Task: estimate the PBE result for B33 TiNi (Cmcm).
Answer: volume per atom 13.8 Å^3/atom
As measured, TiNi (P21/m) has a volume of 13.70 Å³/atom (diffraction).

Q: What does r²SCAN give for ScMo₂Sn₆ (C222, orthorhombic)?
A: The calculated density is 8.50 g/cm³, the cohesive energy Ec is 3.85 eV per atom and the DOS at EF is 0.459 per eV per atom.

Q: What does PBEsol give for ordered NaBr₀.₂₅Cl₀.₇₅ (Pm-3m, cubic)?
A: The longitudinal sound speed in the polycrystalline material is 4.216 km/s, the polycrystalline transverse sound velocity is 2.403 km/s and the θD from the mean sound velocity is 279.9 K.

Q: What does r2SCAN+U give for KV₃O₅ (P2₁, monoclinic)?
A: The calculated density is 4.23 g/cm³ and the energy relative to the most stable decomposition products is 35 meV per atom.

Q: What does PBEsol give for rock-salt TaC (at 7.5 GPa)?
A: The average DOS within approximately ±0.2 eV of the Fermi level is 0.304 states/eV per atom, the mean Fermi velocity ⟨vF⟩ is 9.810 10⁵ m/s, the modulus of rigidity (Hill average) is 243.8 GPa, the VRH Young's modulus is 601.9 GPa, the elastic constant C11 is 852.2 GPa and the elastic constant C12 is 140.9 GPa.
When TaC (B1, Fm-3m) at ambient pressure is measured, the shear modulus is 220 GPa (300 K), the C11 is 550 GPa (single crystal, neutron data) and the C12 is 150 GPa (single crystal, neutron data). When TaC (Fm-3m) at ambient pressure is measured, the Young's modulus is 560 GPa.

Q: What does Boltzmann equation in r2SCAN+rVV10 give for LuOI (R-3m) (temperature: 300)?
A: The orientation-averaged phonon thermal conductivity at room temperature from r²SCAN Boltzmann transport calculations is 9.22 W/mK, the lattice contribution to the thermal conductivity along the least conducting axis at room temperature, calculated by solving the BTE with the r²SCAN functional is 1.29 W/mK, the ratio of the largest to the smallest principal lattice thermal conductivity at room temperature in r2SCAN with van der Waals interactions is 10.2, the mean fractional phonon linewidth ⟨Γ/ω⟩ at room temperature from vdW-corrected r²SCAN is 1.2 % and the fraction of the phonon thermal conductivity carried by interband tunneling at room temperature (r2SCAN BTE) is 1 %.

Task: estimate the r²SCAN result for SrPa₂O₆ (P3₁12, trigonal).
Answer: calculated density 8.76 g/cm³, energy relative to the most stable decomposition products 7 meV per atom and cohesive energy Ec 7.35 eV per atom

Task: estimate the PET-OMAD-S (machine-learned potential) result for CuGeP₂ (I-42d, tetragonal).
Answer: volume per atom 18.3 Å^3/atom

Q: What does r²SCAN give for KFeCoAs₂ (P2₁/m, monoclinic)?
A: The largest atomic magnetic moment is 2.82 μB, the magnetisation μ0M is 0.00 T and the magnitude of the spin polarization at the Fermi level is 0.0 %.

Q: What does r²SCAN give for Re2BeAlSi2 (P4mm) (remark: the magnetic order is undecided)?
A: The min(E_non-FM) − EFM is 1 meV per magnetic atom.

Q: What does rev-vdW-DF2 give for AgAuCl₄ (P2₁/c, monoclinic)?
A: The calculated density is 4.97 g/cm³ and the energy relative to the most stable decomposition products is 16 meV per atom.

Q: What does PBEsol give for SrZnPF (P4/nmm)?
A: The elastic constant C33 is 92.22 GPa, the elastic constant C44 is 38.17 GPa, the polycrystalline Poisson's ratio ν (Hill average) is 0.257, the longitudinal sound speed in the polycrystalline material is 4.943 km/s, the polycrystalline transverse sound velocity is 2.826 km/s and the θD from the mean sound velocity is 358.6 K.

Task: estimate the r²SCAN result for LiTaS₃ (Cmcm, orthorhombic).
Answer: ΔHf -1.17 eV per atom

Task: estimate the PBE result for ordered WS₁.₅Se₀.₅ (Pm, monoclinic) (remark: doubtful: it includes the strain energy of another functional's geometry).
Answer: ΔHf -0.74 eV per atom

Q: What does r²SCAN give for BaLu₂ZnO₅ (Immm, orthorhombic)?
A: The volume per atom is 13.4 Å^3/atom.

Task: estimate the HSE (33% exact exchange) defect energies with mass action result for CuGaSe2, doped with 10^17 cm⁻³ Mg, grown at 950 °C with anion share 1 and copper share 0.45.
Answer: log₁₀ of the valence-band hole concentration in cm⁻³ 19.83, log10 of the solid solubility limit in atoms/cm³ 21.00 and supersaturation of the dopant -1.01 eV

Q: What does PBEsol give for cubic K₃Bi (Fm-3m, cubic) (at 1 GPa)?
A: The lowest optical phonon frequency at Γ (imaginary shown as negative) is 64.78 cm⁻¹.

Q: What does rigid-ion Morse (force field) give for Ruddlesden–Popper Sr3Ti2O7 (I4/mmm) (-2.4% uniaxial strain along [110], other dimensions held)?
A: The energy difference ΔE with respect to the unstrained lattice is 6.433 meV per atom and the uniaxial stress (tension positive) is -6.761 GPa.

Q: What does r2SCAN+rVV10 give for NbMoSe2I2 (Imm2)?
A: The calculated density is 6.52 g/cm³, the energy relative to the most stable decomposition products is 6 meV per atom and the cohesive energy Ec is 4.26 eV per atom.

Task: estimate the r²SCAN result for Re₃N (P-6m2, hexagonal) (no spin).
Answer: calculated density 19.46 g/cm³, cohesive energy Ec 6.96 eV per atom and DOS at EF 0.42 per eV per atom

Task: estimate the rev-vdW-DF2 result for a sheet of B2CTe (P3m1) (2 layers).
Answer: cleavage energy 0.65 J/m²

Q: What does GFN1-xTB (tight binding) give for rock-salt TiC (Fm-3m) (at 3 GPa)?
A: The volume per atom is 9.7 Å^3/atom.
In the lab, TiC (Fm-3m) at ambient pressure shows a volume of 10.13 Å³/atom (diffraction).

Q: What does GW (G0W0@LDA) give for griceite (LiF) (+2% biaxial strain in the (111) plane, other dimensions held)?
A: The calculated energy gap is 13.60 eV.
As measured, unstrained LiF (NaCl structure, Fm-3m) has a band gap of 13.6 eV.

Task: estimate the r²SCAN result for Ga(IO₃)₃ (P6₃, hexagonal).
Answer: magnetic moment 0.00 μ_B/atom

Task: estimate the PBEsol result for TaSiC2 (P63mc).
Answer: volume per atom 12.2 Å^3/atom

Q: What does HSE06 give for Zn₂SbI (Pna2₁, orthorhombic)?
A: The calculated energy gap is 2.03 eV.

Q: What does PBEsol give for zinc-blende BeSe (F-43m, cubic) (at 4 GPa)?
A: The polycrystalline Poisson's ratio ν (Hill average) is 0.251, the longitudinal sound speed in the polycrystalline material is 6.141 km/s, the polycrystalline transverse sound velocity is 3.539 km/s and the θD from the mean sound velocity is 463.2 K.

Task: estimate the PBEsol result for Ga₃BP₄ (P-43m, cubic).
Answer: ΔHf -0.28 eV per atom

Task: estimate the r2SCAN+rVV10, from the optical spectrum result for BaCdBiP (P4/nmm, tetragonal).
Answer: intraband plasma energy ħω_p 4.65 eV

Task: estimate the PBE+D3 result for BiCl (C2/m, monoclinic).
Answer: magnetic moment 0.00 μ_B/atom

Task: estimate the r²SCAN result for CaSeO₃ (P2₁/c, monoclinic).
Answer: volume per atom 14.2 Å^3/atom

Task: estimate the anisotropic Eliashberg theory in PBEsol result for vulcanite CuTe.
Answer: Tc (aniso. Eliashberg) 2.4 K